Simulation summary

We ran r2SCAN+rVV10 on InGe4SeI2 in P-3m1, #164 and found that its crystal density is 5.30 g cm⁻³, its formation energy ΔEcp relative to the most competing phases is 45 meV per atom and its cohesive energy is 3.33 eV per atom.
When BaCd2Pb2 in I4/mmm, #139 is calculated with r2SCAN, the crystal density is 8.18 g cm⁻³, the formation energy ΔEcp relative to the most competing phases is -11 meV per atom, the cohesive energy is 2.39 eV per atom and the D(EF) is 0.42 per eV per atom.
We ran r2SCAN+U+rVV10 on Sr3NiO4 in Immm and found that its crystal density is 5.44 g cm⁻³ and its formation energy ΔEcp relative to the most competing phases is 72 meV per atom.
Experimentally, EuIBr (Pnma) has a volume of 32.41 Å³/atom (293 K, diffraction). When EuIBr in Pnma, #62 is calculated with PBE, the V/N is 33.3 Å³/atom.
We ran PET-OMat-S+D3(BJ) (machine-learned potential) on wurtzite ZnS in P63mc (+3% biaxial strain in the (0001) plane, other dimensions held) and found that its E(ε) − E(0) is 18.20 meV per atom and its mean in-plane stress σ∥ (positive = tensile) is 4.753 GPa.
When Sr2Cd in I4/mmm is calculated with r2SCAN, the crystal density is 3.94 g cm⁻³, the formation energy ΔEcp relative to the most competing phases is -14 meV per atom, the cohesive energy is 1.79 eV per atom and the D(EF) is 0.82 per eV per atom.
When Hf2TaAuB4 in P-6m2 is calculated with r2SCAN, the V/N is 12.0 Å³/atom.
When YPb2TaO6 in Amm2, #38 is calculated with r2SCAN+rVV10, the calculated E_gap is 3.16 eV.
When CaAl2Se4 in Cccm, #66 is calculated with DD-RSH-CAM with spin-orbit coupling, the calculated E_gap is 4.42 eV.
When P-Ti3AlC is calculated with r2SCAN, the crystal density is 4.19 g cm⁻³, the formation energy ΔEcp relative to the most competing phases is -10 meV per atom, the cohesive energy is 5.72 eV per atom and the D(EF) is 0.53 per eV per atom.
When Li3Co4Cr3O10 in C2, #5 is calculated with r2SCAN+U, the magnetization M is 1.05 μ_B/atom.
When Li5BiSe4 in Immm is calculated with r2SCAN+rVV10, the ΔEf is -1.13 eV per atom.